1. TaAu3 (space group #194), cell parameters taken from TaRh3: PBEsol phonon-limited resistivity at 300 K 49.3 μΩ cm
2. hexagonal diamond Si (space group P63/mmc), +2.25% shear strain between [0001] and [1-100]: HSE06 theoretical band gap 0.93 eV; vs expt.: unstrained Si (4-layer polytype, P63/mmc): band gap = 1.2 eV (optical transmission)
3. LaAgCuZn3 (space group #38): HSE06 density of states within about 0.4 eV of the Fermi level 0.410 states/eV per atom
4. Nb4C3Cl2 (space group #164): r²SCAN+D4, with independent particles film's extinction coefficient k at 193 nm 1.85, film's refractive index n at 193 nm 2.40
5. Ag7Au4Sb (space group #12): r2SCAN field gradient Vzz (Sb) -8.04 ×10²¹ V/m², field gradient's asymmetry (Sb) 0.67, quadrupole coupling size (Sb) 106 MHz, highest NQR line (Sb) 29.5 MHz
6. RhIrPt (space group P3m1): r2SCAN interband ε2 (3 eV) 15, interband ε2 (5 eV) 4.2
7. Cu2MgSiSe2S2 (space group Fmm2): r2SCAN highest polar longitudinal frequency 494 cm-1
8. Ca3Ta2O8 (space group #88): HSE06 theoretical least direct gap 5.89 eV, density 5.91 g/cm³, energy above competing phases 19 meV/atom
9. amorphous Al2O3 with a Bi3Pd metal gate: r²SCAN with HSE06 band edges (remark: a learned potential made the glass; doubtful) hole barrier 3.992 eV
10. CuAu6Al (space group I4/mmm): r2SCAN resistivity times mean free path along worst axis 16.7 ×10⁻¹⁶ Ω m²
11. KInBr4 (potassium tetrabromoindate) (space group #52), indium-site tin (Sn_In): r²SCAN+rVV10 with HSE06 band edges transition level above valence band (+1/0) 2.24 eV, transition level below conduction band (+1/0) 1.86 eV, transition level above valence band (0/-1) 2.54 eV, transition level below conduction band (0/-1) 1.56 eV
12. Ti8Co3Ag (space group P4/mmm): r2SCAN magnetisation 0.10 T, spin polarisation at Fermi level 5 %